Simulation summary

## NiThS in P4/nmm
r2SCAN results
volume per atom: 20.2 Å³ per atom

## chalcopyrite copper aluminum sulfide
PET-OMAD-S (machine-learned potential) results
volume per atom: 18.0 Å³ per atom
lab value: volume = 18.38 Å³/atom (diffraction)

## BeSnI4 in Cm, monoclinic
HSE06+D3 results
volume per atom: 36.1 Å³ per atom

## MgZnO2 in R3m, rhombohedral
rigid-ion Morse (force field) results
volume per atom: 11.9 Å³ per atom

## KSe3Br in R3m, rhombohedral
PBE results
volume per atom: 36.6 Å³ per atom

## cubic barium fluoride, at 8 GPa
PBEsol results
volume per atom: 17.4 Å³ per atom
lab value: BaF2 (Fm-3m) at ambient pressure: volume = 19.86 Å³/atom (diffraction)

## GaNbCl6 in R-3
r2SCAN+D4 results
volume per atom: 27.3 Å³ per atom

## KPdSb in Cmcm, orthorhombic
r2SCAN results
volume per atom: 26.4 Å³ per atom

## KAu3Sn3 in Pmmn, orthorhombic
r2SCAN results
volume per atom: 24.3 Å³ per atom
lab value: volume = 23.64 Å³/atom (293 K, diffraction)

## LiMgRhZn in F-43m, cubic
PBEsol results
volume per atom: 14.2 Å³ per atom

## Mg2ZnPN in P4/mmm
HSE06 results
volume per atom: 14.0 Å³ per atom

## CaCrSiO4 in F222
r2SCAN+rVV10 results
volume per atom: 11.7 Å³ per atom

## silver(I) sulfide in Pn-3m, cubic
r2SCAN results
remark: doubtful
volume per atom: 26.0 Å³ per atom
lab value: Ag2S (P21/c): volume = 18.95 Å³/atom (diffraction)

## NaCaSbO3 in P63, hexagonal
PBE results
volume per atom: 16.2 Å³ per atom

## LaYO2Br2 in P4mm, tetragonal
r2SCAN results
volume per atom: 22.0 Å³ per atom

## YNi2Sb2 in P4/nmm, tetragonal
r2SCAN results
volume per atom: 19.2 Å³ per atom